compound & symmetry & functional & volume per atom [Å³/atom] & experiment \\
\hline
ThRu2 & Fd-3m & r²SCAN & 18.6 & volume = 18.67 Å³/atom (diffraction) \\
olivine-type LiNiPO$_{4}$ & - & r2SCANh & 9.7 & volume = 9.81 Å³/atom (diffraction) \\